Experimental results

## CeCrB4 (Pbam, Z = 4, powder X-ray diffraction)
Measured results
unit-cell volume: 244.1 Å³, or 10.17 Å³ per atom